First-principles data

Crystal & Space group & Functional & Result & experimental value \\
\hline
ordered Sc0.5In0.5N & P3m1, No. 156 & GGA-PBEsol & single-crystal elastic constant C33 157.2 GPa; single-crystal elastic constant C44 48.92 GPa; VRH Poisson's ratio 0.348; longitudinal wave velocity of the polycrystalline aggregate 6.175 km s⁻¹; speed of sound (shear waves, polycrystal) 2.979 km s⁻¹; Debye temperature from elastic wave velocities 407.1 K & - \\
wurtzite aluminum phosphide & - & GW (G0W0 from PBE) & computed Eg (direct) 3.376 eV & AlP (zincblende, F-43m): smallest direct gap 3.63 eV (at zone centre, extrapolated to 0 K) \\
spinel cobalt rhodite & - & PBEsol+DMFT at 600 K & smaller of the magnetic-ion shares of the valence and conduction band edge states in DMFT, taken as 0 when no gap exists or a wide band sets it 8 %; DMFT average long-lived local moment per Co atom 2.9 Bohr magnetons & - \\
MgCu2 & Fd-3m & PET-OMAD-S (machine-learned potential) & mean atomic volume 13.9 Å³ per atom & volume 14.42 Å³/atom (diffraction) \\